Calculated properties

C22H28Cd3N2O14P2 (P-1, No. 2) by r2SCAN+rVV10 => effective mass of holes at 13° to the b-axis 7.1 m₀, hole effective mass at 10° from the a* axis 14 m₀, hole effective mass at 20° from the c* axis 18 m₀
As3ClO9Pb5 (P63/m, No. 176) by DFT-r2SCAN => mh* (ab plane) 17 m₀, hole effective mass along [001] 1.8 m₀
PbCrPaO6 (lead chromium protactinium oxide) (P312, No. 149) by DFT-r2SCAN => mh* (ab plane) 6.1 m₀, hole effective mass along [001] 3.7 m₀
F5FeNaORb2 (I4mm, No. 107) by r2SCAN+U => mh* (ab plane) 22 m₀, hole effective mass along [001] 17 m₀
alpha-AgI3O8 by DFT-r2SCAN => mh* along a 7.8 m₀, hole effective mass along [001] 26 m₀, effective hole mass parallel to b 28 m₀
cobalt pyroarsenate (Cm, No. 8) by r2SCAN+U => hole effective mass at 2° from the c* axis 9.7 m₀, effective hole mass parallel to b 20 m₀, hole effective mass at 2 degrees from the crystallographic a direction 26 m₀
BiGaZrO5 (bismuth gallium zirconium oxide) (C2/c, No. 15) by DFT-r2SCAN => hole effective mass at 14° from the a* axis 0.71 m₀, effective hole mass parallel to b 0.84 m₀, effective hole mass along a direction tilted 14° from the c axis 3.5 m₀
FrNiInF6 (Imma) by r2SCAN+U => mh* along a 1.8 m₀
scandia (R-3c, No. 167) by DFT-r2SCAN => mh* (ab plane) 6.8 m₀, hole effective mass along [001] 3.8 m₀
AgAuBaSe4Sn (C2, No. 5) by r2SCAN+rVV10 => hole effective mass at 17° from the a* axis 0.22 m₀, effective hole mass parallel to b 0.53 m₀, effective hole mass along a direction tilted 17° from the c axis 0.70 m₀
Na2Au2UTe4 (sodium gold uranium telluride) (C2/m, No. 12) by r2SCAN+rVV10 => effective hole mass parallel to b 0.21 m₀, hole mass mh at 10 degrees from [10−1] 5.7 m₀, hole mass mh at 27 degrees from [101] 13 m₀
AlBr3ClCu (P1, No. 1) by r2SCAN+rVV10 => hole mass mh at 4 degrees from [110] 6.6 m₀, hole mass mh at 3 degrees from [1−10] 17 m₀, hole effective mass at 3° from the c* axis 35 m₀
Rb3TlMn2Br8 (rubidium thallium manganese bromide) (P-3m1, No. 164) by r2SCAN+U+rVV10 => mh* (ab plane) 3.6 m₀, hole effective mass along [001] 9.2 m₀
NiSn(BO3)2 (R-3) by r2SCAN+U => mh* (ab plane) 1.5 m₀, hole effective mass along [001] 3.5 m₀
Ba3Ho2Cu2PtO10 (C2/m) by DFT-r2SCAN => hole effective mass at 14 degrees from the crystallographic a direction 4.5 m₀, effective hole mass parallel to b 4.9 m₀, hole effective mass at 14° from the c* axis 22 m₀
boron monosulfide (P-3m1, No. 164) by r2SCAN+rVV10 => mh* (ab plane) 1.9 m₀, hole effective mass along [001] 0.26 m₀; vs expt.: BS (R-3m): hole mass 0.93 m_e (in the basal plane, 295 K, micro-ARPES)